Calculated properties

Task: estimate the r2SCAN meta-GGA result for Pb8Te (No. 139).
Answer: volume 31 Å3/atom

Q: What does HSE06 hybrid DFT give for Ag3PS4 (Pmn21)?
A: The volume is 22 Å3/atom.
In experiments on it, the volume is 21.32 Å³/atom (diffraction).

Task: estimate the SevenNet-l3i5+D3(BJ) (machine-learned potential) result for NaAlTiSe4 (No. 82).
Answer: volume 27 Å3/atom

Task: estimate the r2SCAN meta-GGA result for Ce2SbO2 (No. 139).
Answer: volume 21 Å3/atom
In experiments on it, the volume is 22.05 Å³/atom (diffraction).

Task: estimate the r2SCAN+rVV10 result for Pb2MnTe4 (No. 166).
Answer: volume 32 Å3/atom

Task: estimate the r2SCAN+U result for La2NiTiO6 (No. 148).
Answer: volume 12 Å3/atom

Task: estimate the PET-OMAD-S (machine-learned potential) result for Ti5W3 (P4/mmm).
Answer: volume 16 Å3/atom

Q: What does r2SCAN meta-GGA give for Sr3Pd2Zn4 (No. 12)?
A: The volume is 24 Å3/atom.

Q: What does r2SCAN meta-GGA give for Pt8SnGe (No. 12)?
A: The volume is 17 Å3/atom.

Q: What does DFT (PBEsol) give for V6Si5 (No. 72)?
A: The volume is 13 Å3/atom.
In the lab, it shows a volume of 13.22 Å³/atom (diffraction).

Q: What does r2SCAN+rVV10 give for GaZrBr7 (No. 7)?
A: The volume is 36 Å3/atom.

Q: What does r2SCAN meta-GGA give for Ba6Sc2Ga4O15 (No. 13)?
A: The volume is 15 Å3/atom.

Task: estimate the r2SCAN meta-GGA result for MgPdZn3 (P21/m).
Answer: volume 16 Å3/atom

Task: estimate the DFT-LDA result for NiSeTe (No. 198).
Answer: volume 18 Å3/atom

Q: What does CHGNet 0.3.0 (machine-learned potential) give for w-BAs (-3% [0001] uniaxial strain)?
A: The volume is 14 Å3/atom.
Experimentally, unstrained BAs (F-43m) has a volume of 13.63 Å³/atom (diffraction).

Q: What does r2SCAN+D3(BJ) give for SO2 (Aea2) (remark: doubtful: two programs disagree under rVV10)?
A: The volume is 17 Å3/atom.
As measured, it has a volume of 18.45 Å³/atom (143 K, diffraction).

Q: What does DFT (PBEsol) give for MoMnIr6 (No. 187) (remark: not the ground state)?
A: The volume is 14 Å3/atom.

Task: estimate the r2SCAN meta-GGA result for Sr2Co2Ge2C (No. 12).
Answer: volume 19 Å3/atom

Q: What does r2SCAN+U give for Bi2MnCrO6 (No. 1)?
A: The volume is 12 Å3/atom.

Task: estimate the DFT (PBEsol) result for Zr2IrNi3 (No. 166).
Answer: volume 14 Å3/atom

Q: What does SevenNet-0 (machine-learned potential) give for Ti3Al (No. 194) ((10-10) plane strained biaxially by -1.2%)?
A: The volume is 17 Å3/atom.
Measurements on unstrained Ti3Al (P63/mmc) find a volume of 16.72 Å³/atom (300 K, diffraction).

Q: What does r2SCAN+rVV10 give for ZnCrTiSe3S (No. 129)?
A: The volume is 20 Å3/atom.

Q: What does r2SCAN+rVV10 give for Bi3GaS6 (No. 36)?
A: The volume is 24 Å3/atom.

Q: What does r2SCAN+D3(BJ)-ATM give for HfSnS2Se2 (Cm)?
A: The volume is 25 Å3/atom.